Calculated properties

| formula | symmetry | experiment | theory | incompressibility [GPa] |
|---|---|---|---|---|
| Ca3AsCl3 | Pm-3m | - | DFT (LDA) | 47 |
| GaNbO4 (gallium niobate) | I41md | - | DFT (r2SCAN) | 222 |
| rock-salt magnesium selenide | Fm-3m | bulk modulus = 62.8 GPa (powder, energy-dispersive X-ray diffraction under pressure) | DFT (PBEsol) | 65 |
| GaAl2BN4 | I-42m | - | DFT (PBEsol) | 230 |
| K4Sn5Si7P12 | Pm | - | PET-OMAD-S (machine-learned potential) | 20 |
| In2SbAs | P-4m2 | - | DFT (PBEsol) | 48 |
| Ni3Pb2O2 | R-3m | - | DFT (PBEsol) | 60 |
| NiCu2 | Immm | - | PET-OMAD-S (machine-learned potential) | 172 |
| CaCN2 (calcium cyanamide) | R-3m | - | DFT (LDA) | 84 |
| c-boron phosphide | - | bulk modulus = 173 GPa | PET-OMAD-S (machine-learned potential) | 159 |
| cubic zinc(II) selenide | - | bulk modulus = 60 GPa (zincblende) | DFT (PBEsol) | 66 |
| RbU2O6 | Cmcm | - | DFT (r2SCAN) | 93 |